Simulation summary

With GGA-PBEsol, we obtain for MnIrCoSn in F-43m (-2% uniaxial strain along [110]) a mean atomic volume of 14.2 A^3/atom.
With r²SCAN with spin–orbit coupling, we obtain for p-type carriers in Ba3MoO6 in C2/m a peak thermoelectric power factor per relaxation time at room temperature of 5.8 ×10¹⁰ W/(m K² s), a peak thermoelectric power factor per relaxation time at 600 K of 17 ×10¹⁰ W/(m K² s) and a peak thermoelectric power factor per relaxation time at 900 K of 24 ×10¹⁰ W/(m K² s).
With HSE06, we obtain for Sr4ZnIn in P4/mmm (uniaxially strained by +2.4% along [001], zero transverse strain) a softest optical mode frequency at q = 0 (negative if unstable) of 32.03 cm^-1.
Calculations on C16H15AgClN3 in P-1 with r²SCAN+rVV10 yield an electron occupation of the 1s subshell per hydrogen atom of 0.7, a DOS-weighted average of E − E_VBM over occupied H 1s states of -5.97 eV, an electron occupation of the 3p subshell per chlorine atom of 5.7 and a DOS-weighted average of E − E_VBM over occupied Cl 3p states of -1.73 eV.
With HSE03, we obtain for a (110) thin film of MgMnAu2 (thickness ≈ 9 Å, Al substituted for the outermost Mg) a magnetic moment per atom of 1.15 Bohr magnetons per atom.
Calculations on LiCu3TiS4 in P-43m with HSEsol yield a mean atomic volume of 18.0 A^3/atom.
With GGA-PBEsol, we obtain for RuNiAgAl2 in I4mm ((001) biaxial strain, ε = +2.25%) a phonon-induced electrical resistivity parallel to the basal plane at room temperature of 11.59 μΩ·cm, a c-axis resistivity due to electron-phonon scattering at room temperature of 15.77 μΩ·cm, an e-ph coupling constant of 0.241 and a 300 K electron mean free path of 10.22 nm.
With HSE06 with spin–orbit coupling, we obtain for Ru2HfSi in Fm-3m a S (undoped, 600 K) of 379 μV/K and a S (undoped, 900 K) of 263 μV/K.
Calculations on Ga2AlAs3 in C222 with PET-OMat-S (machine-learned potential) yield a formation energy from the elements of -0.38 eV/atom.
With GGA-PBEsol, we obtain for LiNbSO6 in R3 a softest optical mode frequency at q = 0 (negative if unstable) of 172.9 cm^-1, an average ε∞ of 5.738, a lattice thermal conductivity at room temperature, averaged over x, y and z of 5.694 W/m·K, a κL (⊥ c, 300 K) of 5.636 W/m·K, a phonon thermal conductivity along the c-axis at room temperature of 5.810 W/m·K and a direction-averaged lattice contribution to the thermal conductivity at room temperature with every element isotopically pure of 5.701 W/m·K.
With r²SCAN, we obtain for LiAg2(BF4)F2 in P1 a hole effective mass at 7° from [1−10] of 2.2 mₑ and a hole effective mass at 14° from [110] of 5.0 mₑ.
With r²SCAN, we obtain for HfPdCu2 in Pmmn a 450 nm reflectance of 48 %, a 550 nm reflectance of 48 %, a 633 nm reflectance of 48 % and a 650 nm reflectance of 48 %.
With r²SCAN+rVV10, from the Fermi surface, we obtain for NiPdTe in Pnma an average plasma frequency of 3.57 eV.
In experiments on NaF (Fm-3m), a = 4.62 Å (298 K). Calculations on rock-salt NaF with optB86b-vdW yield a lattice constant a of 4.650 Å.
Calculations on IrCo2RuSi4 in Pmmm (under 15 GPa) with GGA-PBEsol yield a DOS within ~0.2 eV of EF of 0.488 states/eV per atom.
Calculations on WFe2Ni9 in P4/mmm with r²SCAN yield an intraband plasma frequency of 2.33 eV, an rms electron group velocity at EF of 2.10 ×10⁵ m/s, a bulk resistivity × electron mean free path of 25.6 ×10⁻¹⁶ Ω m², a minimum plasma frequency of 0.91 eV, a maximum plasma frequency of 2.79 eV and an electrical resistivity times electron mean free path (ρ·λ) for transport along the best axis of 18.1 ×10⁻¹⁶ Ω m².
With r²SCAN+U, we obtain for CoPdPt2O6 in Cmmm a Néel point of 11 K, a T_ord (mean field) of 15 K, a Weiss temperature of -12 K, an energy span of the magnon dispersion of 3.3 meV, a maximum magnon propagation speed of 1.4 km s⁻¹ and a lowest magnon velocity of 0.69 km s⁻¹.
Calculations on In2GeSe in I-42d with r²SCAN+rVV10 yield a density ρ of 5.42 g/cm^3, a decomposition energy (negative if stable) of 15 meV/atom and a cohesive energy of the solid of 3.33 eV/atom.
With RPA@r²SCAN, we obtain for MoPtNi2 in I-4m2 a formation energy from the elements of -0.18 eV/atom.
With r²SCAN+rVV10, we obtain for Sb2Te2Se in R3m an electron occupation of the 5s subshell per antimony atom of 1.9, a DOS-weighted average of E − E_VBM over occupied Sb 5s states of -8.95 eV, an electron occupation of the 5p subshell per antimony atom of 2.7, an electron occupation of the 5s subshell per tellurium atom of 1.9, a DOS-weighted average of E − E_VBM over occupied Te 5s states of -11.28 eV and an electron occupation of the 5p subshell per tellurium atom of 4.2.
With HSE06, we obtain for C13H19N3O5 in P21 a calculated band gap of 4.17 eV.
Calculations on Tl3TeS3 in C2/m with r²SCAN+rVV10 yield an electron occupation of the 3p subshell per sulfur atom of 4.5 and an occupied S 3p band centre relative to EF of -2.77 eV.
Calculations on copper dissolved at low concentration in pentlandite-type Co8RhS8 with r²SCAN (remark: it replaces Co; with a chemical potential of 0.0 eV for the replaced atom) yield a solution energy relative to the elemental solute of 0.48 eV.
With r²SCAN, we obtain for Zr2AuIn in Pmmm a Zr–Zr nearest-neighbor distance of 2.93 Å, a shortest Zr–Au bond length of 3.03 Å and a shortest Au–In bond length of 3.06 Å.